Calculations on Nb6Mo5Ge (space group Immm) with r2SCAN yield an interband ε2 at 3 eV of 24 and an interband ε2 at 5 eV of 16.
With r²SCAN+rVV10, we obtain for WSeS (tungsten sulfide selenide) (space group P-6) a theoretical density of 8.10 g/cm³, a decomposition energy ΔEd (compound minus competing phases) of 27 meV per atom and a cohesive energy per atom of 5.46 eV per atom.
Calculations on InSb3F18 (space group P-3c1) with r²SCAN+rVV10 yield an elastic tensor component C11 of 44.6 GPa, an elastic tensor component C12 of 12.7 GPa, an elastic tensor component C13 of 12.0 GPa, an elastic tensor component C33 of 51.8 GPa, an elastic tensor component C44 of 14.1 GPa and an elastic tensor component C14 of -0.2 GPa.
With r2SCAN, we obtain for AgZrVO5 (space group C2/c) a formation energy per atom of -2.52 eV per atom.
Calculations on Mn2ScS4 (space group P4_1) with HSE06 yield a calculated E_gap of 1.29 eV.
Calculations on α-Sb5O7I with BEEF-vdW yield a formation energy per atom of -1.23 eV per atom.
Calculations on the Pt2AuZn7(11-20) surface (space group P3m1) (thickness t = 4.3 Å) with PBEsol yield an electron work function of 4.36 eV.
Calculations on I4/m Ti4O5(101) on Fm-3m CaF2(111) with r²SCAN+rVV10 (remark: this method failed a lab check: work of separation) yield an ideal work of separation (W_sep) of 1.29 J/m^2.
With r²SCAN with HSE06 band edges, we obtain for a vacancy on the Pt sublattice in Li2PtH6 (lithium hexahydridoplatinate(IV)) (space group Fm-3m) (assuming phase equilibrium with the bulk decomposition products) a formation energy with the Fermi level at midgap of -0.46 eV.
Calculations on Na3MnRh2S6 (space group C2/m) with r2SCAN yield a formation energy per atom of -0.98 eV per atom.
With B3PW91, we obtain for beta-mercury(II) sulfide a calculated E_gap of 0.00 eV. As measured, HgS (F-43m) has an optical gap of 0.54 eV (film, absorption edge from transmission and reflection).
With r²SCAN+rVV10, we obtain for VF5 (vanadium(V) fluoride) (space group P2_1) a Bader partial charge averaged over V sites of 2.61 e and a Bader partial charge averaged over F sites of -0.52 e.
With r2SCAN, we obtain for Na2Pb2Ge2O7 (space group P-3) a formation energy per atom of -1.73 eV per atom.
Calculations on C5H7BrO2Pd (space group P-1) with r²SCAN+rVV10 yield a mean Pd Bader volume of 20.3 Å3, a mean H Bader volume of 5.9 Å3, a mean C Bader volume of 9.0 Å3, a mean O Bader volume of 15.9 Å3 and a mean Br Bader volume of 33.2 Å3.
With r2SCAN, we obtain for YNiAl2 (space group Cmcm) a phonon free energy at 50 K of 40 meV per atom, a phonon free energy at 100 K of 38 meV per atom, a phonon free energy at 200 K of 24 meV per atom, a phonon free energy at 298 K of 0.0 meV per atom, a phonon free energy at 600 K of -114 meV per atom and a phonon free energy at 1000 K of -324 meV per atom.
With r²SCAN+rVV10, we obtain for Li2MgHgI6 (space group R3) a calculated E_gap of 2.14 eV.
Calculations on ZrAs2 (space group Pnma) with r2SCAN yield an atomic volume of 19.2 Å^3/atom. In the lab, ZrAs2 (Pnma) shows a volume of 18.87 Å³/atom (diffraction).
Calculations on ScPaS4 (space group C2/m) with r²SCAN+rVV10 yield a formation energy per atom of -1.91 eV per atom.
Calculations on Sr10Ca (space group C2/m) with r2SCAN yield a Bader partial charge averaged over Sr sites of 0.13 e and a Bader partial charge averaged over Ca sites of -1.26 e.
Calculations on SrLu2Se4 (space group Pnma) with r²SCAN+rVV10 shifted to the HSE06 gap yield a calculated energy difference ΔE (absorption onset minus band gap) of 0.89 eV, a photon energy at which the direct absorption coefficient reaches 10 μm⁻¹ of 3.67 eV, an α_direct at λ = 589 nm of 0.00 per μm and a limiting efficiency of a 0.5-micrometre-thick solar cell based on the direct absorption spectrum of 4.4 %.
Calculations on Na3PS3 (space group R3m) with HSE06 yield a calculated E_gap of 3.39 eV.
Calculations on K2UTcO6 (space group Fm-3m) with r2SCAN yield a shear modulus G of 85.1 GPa, a Young's modulus (Y) of 218 GPa, a Poisson ratio (ν) of 0.28, a theoretical density of 6.16 g/cm³, a bulk modulus under hydrostatic loading of 165 GPa and a universal anisotropy index A^U of 0.57.
Calculations on ScCu4Al (space group F-43m) with r2SCAN yield an ε′(633 nm) of -22 and an imaginary dielectric function ε2(633 nm) of 25.
With HSE06+D3(BJ), we obtain for a S dopant on a Te site in SbTeI (antimony telluride iodide) (space group C2/m) (1-in-12 replacement) (remark: doubtful: it includes the strain energy of another functional's geometry) a substitution energy E_sub of -0.29 eV.
With r²SCAN+rVV10, we obtain for Fd-3m Si(110) on F-43m GaSb(110), fit 2 an ideal work of separation (W_sep) of 1.67 J/m^2, a minimum interfacial distance of 2.37 Å and an interface dipole potential step ΔV of 0.420 eV.
Calculations on the Al–N complex (Al_C–N_C) in diamond (carbon) with HSE06 yield a binding energy of the complex for (Al_C–N_C)⁺¹ from Al_C⁰ + N_C⁺¹ (positive if bound) of 2.28 eV, a binding energy of the complex for (Al_C–N_C)⁰ from Al_C⁻¹ + N_C⁺¹ (positive if bound) of 3.13 eV, a binding energy of the complex for (Al_C–N_C)⁻¹ from Al_C⁻¹ + N_C⁰ (positive if bound) of 1.87 eV and a binding energy of the complex for (Al_C–N_C)⁻² from Al_C⁻¹ + N_C⁻¹ (positive if bound) of 1.31 eV.
Calculations on LaY2Pd (space group P4/mmm) with r2SCAN yield a 5d-projected local density of states at the Fermi level per eV per lanthanum atom of 0.68, a 4f-projected local density of states at the Fermi level per eV per lanthanum atom of 0.077, a 4d-projected local density of states at the Fermi level per eV per yttrium atom of 0.55 and a 4d-projected local density of states at the Fermi level per eV per palladium atom of 0.11.
With r2SCAN, we obtain for Cu2MgSiTeSe3 (space group Cm) a max. EO coefficient rij of 4.68 pm/V, a largest product of the cubed refractive index and the Pockels coefficient of 105 pm/V and a largest n³r divided by the dielectric constant along the field of 10.7 pm/V.
Calculations on RbK2LaCl6 (space group R3) (+4.5% uniaxial strain along [0001]) with HSE06 yield a calculated Eg^dir of 6.675 eV.
Calculations on CuNiMnSe3 (space group P2_1/m) with r²SCAN+rVV10 yield a Bader partial charge averaged over Cu sites of 0.37 e, a Bader partial charge averaged over Ni sites of 0.26 e, a Bader partial charge averaged over Mn sites of 1.04 e and a Bader partial charge averaged over Se sites of -0.56 e.
With r2SCAN, we obtain for Zr2RhAu6 (space group C2/m) an ε′(633 nm) of 5.0 and an imaginary dielectric function ε2(633 nm) of 23.
Calculations on MgC2 (space group P42/mnm) with r2SCAN yield an energy above hull (E_hull) of 310 meV per atom, a cohesive energy per atom of 5.34 eV per atom and a theoretical density of 2.10 g/cm³. In the lab, it shows a density of 2.073 g/cm³ (X-ray).